- lead scandium fluoride Pb3ScF9 in #148: r2SCAN+rVV10 formation energy -3.1 eV/atom
- yttrium zirconium sulfide YZrS in #129: r2SCAN meta-GGA net magnetic moment 0.1 μB/atom
- rutile magnesium fluoride, (1 0 0) slab, 9.3 Å thick film: DFT (PBEsol) surface electron affinity 3.1 eV
- H3C–Si–Si–F dimers: VASP (PBE, initial state) Si 2p shift of the right atom 0.79 eV
- samarium copper phosphide SmCuP2 in #139: r2SCAN meta-GGA volume 18 Å³/atom; vs expt.: volume = 17.90 Å³/atom (diffraction)
- CuTeI in #14: r2SCAN+rVV10 mean electron effective mass 0.52 m_e
- LiNb2Se4 in P-3m1, (0001) surface: r2SCAN meta-GGA surface energy 0.1 J/m2
- Co-Ni-Al compound CoNiAl2 in #63: EAM (force field) shear modulus (Hill average) 90.31 GPa, Young's modulus (Hill average) 228.4 GPa
- SnSe, doped with 10^18.65 cm⁻³ Na, grown at 430 °C with anion share 1: HSE (33% exact exchange) defect energies in mass action log10 of the holes per cm³ 18.87, log10 of the compensating charge per cm³ 13.64, log10 of the solubility per cm³ 19.36, supersaturation -0.167 eV
- PbBrI in #156, atomically thin sheet, 1-layer-thick film: DFT-LDA cleavage energy 0.1 J/m2
- LuCu4Ag in F-43m: PBEsol with the coupling to phonons Sommerfeld coefficient γ 10.72 mJ/(mol K²)
- calcium fluoride Ca7F12 in #2: r2SCAN+rVV10 formation energy -4.0 eV/atom
- scandium indium nitride ScInN2 in #166: DFT-LDA bulk modulus 212 GPa
- zircon-type yttrium arsenate in #141: DFT (PBE) volume 14 Å³/atom; vs expt.: volume = 12.40 Å³/atom (diffraction)
- β-Sn in I41/amd, at 1 GPa: DFT-LDA resistivity times mean free path, ρλ (in the basal plane) 7.746 10⁻¹⁶ Ω m², resistivity times mean free path, ρλ (along c) 9.138 10⁻¹⁶ Ω m²
- wurtzite zinc sulphide: DFT (PBE) hole mass (harmonic mean over directions) 0.435 m_e; vs expt.: hole mass = 1.4 m_e (along c, top)
- magnesium orthogermanate in #74, temperature: 300, bands: hse06, carriers: electrons, doping: 19: AMSET (r2SCAN's bands fitted to HSE06's, with spin-orbit coupling) mobility of electrons at 300 K by AMSET 204 cm²/(V s), mobility of electrons at 300 K by AMSET along the second-best axis 213 cm²/(V s), share of polar phonons in the pure crystal's scattering of electrons at 300 K 97 %, rate at which polar phonons scatter electrons in the pure crystal at 300 K 24.2 per ps, mobility with 10¹⁹ electrons per cm³ at 300 K by AMSET 112 cm²/(V s), conductivity with 10¹⁹ electrons per cm³ at 300 K by AMSET 180 S/cm
- Au-Cu-Sn compound Au2CuSn in #194: r2SCAN meta-GGA formation energy 0.0 eV/atom
- lanthanum yttrium nickel carbide LaYNi2C4 in #38: r2SCAN meta-GGA bulk modulus 154 GPa
- AgFeSe2 in Pna21: r2SCAN+rVV10 density-of-states mass of the electrons 6.59 mₑ, electron mass in the lightest direction 2.49 mₑ, electron mass in the heaviest direction 7.36 mₑ, electrons' distance to the next band at their edge 0.02 eV, density-of-states mass of the holes 0.61 mₑ, hole mass in the lightest direction 0.41 mₑ
- Ti-Ta compound Ti2Ta in #191: r2SCAN meta-GGA formation energy 0.0 eV/atom
- TmHg3 in P63/mmc: r2SCAN meta-GGA formation energy -0.4 eV/atom
- potassium iridium carbide K2IrC2 in #164: r2SCAN+rVV10, from the optical spectrum plasma energy of the free electrons 4.66 eV
- rubidium zirconium selenide Rb4ZrSe4 in #215, +1% (110) biaxial strain: DFT (PBEsol) (remark: doubtful) hole mass (harmonic mean over directions) 5.046 m_e
- CoSiF8 in #215: r2SCAN+U density 2.49 g/cm³, energy above competing phases 40 meV/atom
- potassium iron nitride KFeN in #129: r2SCAN+rVV10 density 3.06 g/cm³, cohesive energy 3.66 eV/atom, states at Fermi level 0.374 per eV per atom
- hafnium gallium carbide Hf3GaC in #221: DFT (PBE) density 11.62 g/cm³, cohesive energy 6.41 eV/atom, states at Fermi level 0.45 per eV per atom
- ZrGe2O6 in #12: HSE06 hybrid DFT theoretical least direct gap 5.63 eV, density 5.65 g/cm³
- vanadium manganese aluminum arsenide V2Mn4AlAs in #123: r2SCAN meta-GGA shear modulus 50 GPa, Young's modulus 127 GPa
- Rh-Pt-Cu-Al compound RhPtCuAl3 in #99: PET-OMat-S (machine-learned potential) lowest optical phonon at the zone centre (negative if imaginary) 76.90 cm⁻¹
- NaKSb2S4 in #4: r2SCAN+rVV10 volume 26 Å³/atom
- CuBaO2Br in #63: r2SCANh volume 22 Å³/atom